At the PBEsol level, Al4AsP3 in Amm2 shows a bulk modulus B0 of 83 GPa. At the r²SCAN level, monoclinic ordered Sc₀.₁₂₅Al₀.₈₇₅N in Cm shows a bulk modulus B0 of 199 GPa. At the r²SCAN+U level, Ni2SiO4 in Pnma shows a bulk modulus B0 of 162 GPa. As measured, it has a bulk modulus of 164.5 GPa (Brillouin spectroscopy). According to r²SCAN, B1 MgTe has a bulk modulus B0 of 50 GPa.